Simulation summary

Task: estimate the r2SCAN+rVV10 result for La4Ni4Bi3Sb5 in P-4m2.
Answer: ħω_p (intraband, unscreened) 3.66 eV, minimum Drude plasma frequency over polarization directions 1.89 eV, lowest plasmon energy 14.40 eV, percentage of solar radiation absorbed by an opaque slab 43 %, VLT (10 nm film) 34 % and spectral width of the indefinite-permittivity range 0.00 eV

When SnO2 (Pbcn) is measured, a = 4.714, b = 5.727, c = 5.214 Å (powder, X-ray diffraction, on the paper's own axes). When SnO2 (P42/mnm) is measured, the density is 6.95 g/cm³ (298 K).
Q: What does HSE06 hybrid DFT give for α-PbO2-type SnO2 in Pbcn?
A: The lattice parameter a is 4.726 angstrom, the b is 5.742 angstrom, the lattice constant c is 5.232 angstrom, the mass density is 7.051 g/cm^3, the average nearest-neighbor distance ⟨d_NN⟩ is 2.032 angstrom and the d_min(Sn–any atom) is 2.032 angstrom.

Task: estimate the r2SCAN meta-GGA result for Al4Gd4O11 in P1.
Answer: elastic constant C24 5.9 GPa, elastic constant C25 -0.4 GPa, elastic constant C26 15.1 GPa, elastic constant C34 3.9 GPa, elastic constant C35 -2.0 GPa and elastic constant C36 9.1 GPa

Task: estimate the BLYP result for HfTe in I4_1md.
Answer: average volume per atom 25.2 A^3/atom

Q: What does r2SCAN+rVV10 give for C14H12BF2NO2 in Cc?
A: The effective electron mass at 11° to the [10−1] direction is 6.0 m_0, the effective electron mass at 15° to the [101] direction is 20 m_0 and the electron mass parallel to the b-axis is 23 m_0.

Task: estimate the TPSS result for TiNbWAl in F-43m.
Answer: near-Fermi-level density of states (DOS, window half-width ≈ 0.4 eV) 0.617 states/eV per atom

Q: What does HSE06 hybrid DFT give for the vacancy–As complex (Va_N–As_N) in GaN (gallium(III) nitride)?
A: The E_bind for (As_N–Va_N) (q = +3) formed from As_N (q = 0) + Va_N (q = +3) (energy cost of separating the pair) is 0.46 eV, the E_bind for (As_N–Va_N) (q = +1) formed from As_N (q = 0) + Va_N (q = +1) (energy cost of separating the pair) is 0.39 eV, the E_bind for (As_N–Va_N) (q = 0) formed from As_N (q = 0) + Va_N (q = 0) (energy cost of separating the pair) is 0.82 eV and the E_bind for (As_N–Va_N) (q = -1) formed from As_N (q = 0) + Va_N (q = -1) (energy cost of separating the pair) is 1.23 eV.

Q: What does r2SCAN+rVV10 with HSE06 band edges give for a cubic CaS(100)/defect chalcopyrite ZnIn2Se4(100) junction?
A: The valence band offset E_v(CaS) − E_v(ZnIn2Se4) is 1.01 eV and the conduction band offset E_c(CaS) − E_c(ZnIn2Se4) is 2.59 eV.